First-principles data

Tl₂Ag₃(PO₄)₃ [C2/c] was studied in r²SCAN + SOC, where its bandgap (r2SCAN, SOC included) equals 0.77 eV.

Within r²SCAN + SOC, tetragonal TlInSe₂ is found to have a bandgap (r2SCAN, SOC included) of 0.73 eV. In the lab, it shows a band gap of 1.1 eV.

RaSn₃S₄ [Pm] was studied in r²SCAN + SOC, where its bandgap (r2SCAN, SOC included) equals 1.02 eV.

SrZn2O3 [Immm] was studied in r²SCAN + SOC, where its bandgap (r2SCAN, SOC included) equals 1.87 eV.

Within r²SCAN + SOC, C₁₂H₁₆NiO₂S₈ [P-1] is found to have a bandgap (r2SCAN, SOC included) of 0.67 eV.

Within r²SCAN + SOC, FrAuSe₂ [P4/mbm] is found to have a bandgap (r2SCAN, SOC included) of 0.94 eV.

Within r²SCAN + SOC, (C8H14N2)Cl2 [P-1] is found to have a bandgap (r2SCAN, SOC included) of 4.19 eV.

TlZnP₃O₉ [Pbcm] was studied in r²SCAN + SOC, where its bandgap (r2SCAN, SOC included) equals 4.63 eV.

YPSe3S [P-1] was studied in r²SCAN + SOC, where its bandgap (r2SCAN, SOC included) equals 1.60 eV.

Within r²SCAN + SOC, Ge₂O₃ [R-3] is found to have a bandgap (r2SCAN, SOC included) of 3.26 eV.

Within r²SCAN + SOC, tugtupite (Na₄BeAlSi₄O₁₂Cl) is found to have a bandgap (r2SCAN, SOC included) of 5.34 eV.

Within r²SCAN + SOC, C18H15FO [Pc] is found to have a bandgap (r2SCAN, SOC included) of 3.81 eV.

Within r²SCAN + SOC, Na₂Cd₃Br₈ [C2/m] is found to have a bandgap (r2SCAN, SOC included) of 3.33 eV.

Within r²SCAN + SOC, LiAlSe₂ [Pna2₁] is found to have a bandgap (r2SCAN, SOC included) of 3.71 eV. In the lab, LiAlSe2 (Pna21) shows a band gap of 3.6 eV (powder, optical band gap).

Within r²SCAN + SOC, ordered AlSb₀.₅P₀.₅ [I-42d] is found to have a bandgap (r2SCAN, SOC included) of 1.41 eV.

In₂O(PO₄) [P-1] was studied in r²SCAN + SOC, where its bandgap (r2SCAN, SOC included) equals 2.74 eV.

RbAg3GeS4 [P21/m] was studied in r²SCAN + SOC, where its bandgap (r2SCAN, SOC included) equals 1.64 eV.

AgCdAsO₄ [Fdd2] was studied in r²SCAN + SOC, where its bandgap (r2SCAN, SOC included) equals 0.89 eV.

Within r²SCAN + SOC, C11H15NO5 [P-1] is found to have a bandgap (r2SCAN, SOC included) of 2.48 eV.

Within r²SCAN + SOC, Au₂S [Pn-3m] is found to have a bandgap (r2SCAN, SOC included) of 2.00 eV.

RbGaZrCl6 [P-31c] was studied in r²SCAN + SOC, where its bandgap (r2SCAN, SOC included) equals 2.94 eV.

Ca3Ga3NbSi2O14 [P321] was studied in r²SCAN + SOC, where its bandgap (r2SCAN, SOC included) equals 4.21 eV.

MgPo [F-43m] was studied in r²SCAN + SOC, where its bandgap (r2SCAN, SOC included) equals 1.07 eV.

Sr₃USc₂P₆ [C2/m] was studied in r²SCAN + SOC, where its bandgap (r2SCAN, SOC included) equals 0.68 eV.

Within r²SCAN + SOC, Pb₂CeF₈ [C2/m] is found to have a bandgap (r2SCAN, SOC included) of 1.29 eV.

Within r²SCAN + SOC, Rb₂SrI₂Cl₂ [I4/mmm] is found to have a bandgap (r2SCAN, SOC included) of 4.28 eV.

Within r²SCAN + SOC, RaMg₂(AsO₄)₂ [R-3] is found to have a bandgap (r2SCAN, SOC included) of 4.45 eV.

Within r²SCAN + SOC, K₂ThF₆ [Immm] is found to have a bandgap (r2SCAN, SOC included) of 7.32 eV.

Mg(SH)Cl [P6₃mc] was studied in r²SCAN + SOC, where its bandgap (r2SCAN, SOC included) equals 4.17 eV.

BaZnZr₂N₄ [Cmcm] was studied in r²SCAN + SOC, where its bandgap (r2SCAN, SOC included) equals 0.89 eV.

Within r²SCAN + SOC, KNa₇Pb₂O₇ [P2₁/c] is found to have a bandgap (r2SCAN, SOC included) of 1.11 eV.

Within r²SCAN + SOC, Li3CaVN3 [R-3] is found to have a bandgap (r2SCAN, SOC included) of 2.64 eV.